Simulation summary

Within PBEsol+DMFT, Nb3Mo2CrC6 (C2/m) is found to have a linear specific heat coefficient γ of 25.98 mJ/(mol K²).

Within r²SCAN, Sr3Pd4Si2 (C2/m) is found to have an energy above the convex hull of 34 meV/atom, a cohesive energy (E_coh) of 4.19 eV/atom, a DOS at the Fermi level of 0.49 per eV per atom, a bare linear specific-heat coefficient γb of 10.35 mJ/(mol K²) and a density of 5.95 g cm⁻³.

Within r²SCAN, CuTi2S4 (C2/m) is found to have an energy above the convex hull of 64 meV/atom, a cohesive energy (E_coh) of 4.88 eV/atom, a DOS at the Fermi level of 0.54 per eV per atom, a bare linear specific-heat coefficient γb of 8.89 mJ/(mol K²) and a density of 4.03 g cm⁻³. When CuTi2S4 (Fd-3m) is measured, the Sommerfeld coefficient is 23.87 mJ/(mol K²) (below 10 K, by relaxation calorimetry, on a polycrystal).

Within r²SCAN, SrCd (Pm-3m) is found to have an energy above the convex hull of 0.0 meV/atom, a cohesive energy (E_coh) of 1.77 eV/atom, a DOS at the Fermi level of 0.69 per eV per atom, a bare linear specific-heat coefficient γb of 3.24 mJ/(mol K²) and a density of 5.03 g cm⁻³.

X2-Lu2SiO5 (C2/c) was studied in r²SCAN, where its volume V at T = 300 K equals 12.92 Å³/atom, its density at 300 K equals 7.36 g cm⁻³, its static bulk modulus B0 equals 108 GPa, its modulus of hydrostatic compression at a temperature of 0 K equals 109 GPa, its modulus of hydrostatic compression at a temperature of 300 K equals 108 GPa and its Cp at 300 K equals 144.8 J/(mol K). As measured, it has a volume of 12.86 Å³/atom (293 K, diffraction), a density of 7.4 g/cm³ (298 K, Ce-activated) and a bulk modulus of 135 GPa.

Mg3Mn2N4 (C2/m) was studied in PET-OMat, harmonic, on a structure that the potential relaxed and DFT didn't, where its upper-to-lower edge frequency ratio of the lowest phonon band gap (machine-learning potential, 1 if no gap) equals 1, its zero-point vibrational energy (ZPVE) from a machine-learning interatomic potential equals 66.5 meV/atom and its MLIP vibrational entropy S_vib at 298 K equals 150.3 J/(mol K).

Within PBEsol+DMFT, Sc2MoAl2Ga (C2/m) (applied [010]–[100] shear of +5.4%) is found to have a linear specific heat coefficient γ of 12.462 mJ/(mol K²).

Nb12IrGa3 (Pmmm) was studied in r²SCAN, where its energy above the convex hull equals 17 meV/atom, its cohesive energy (E_coh) equals 6.12 eV/atom, its DOS at the Fermi level equals 0.96 per eV per atom, its bare linear specific-heat coefficient γb equals 36.3 mJ/(mol K²), its density equals 9.18 g cm⁻³ and its formation energy with SOC equals -0.320 eV/atom.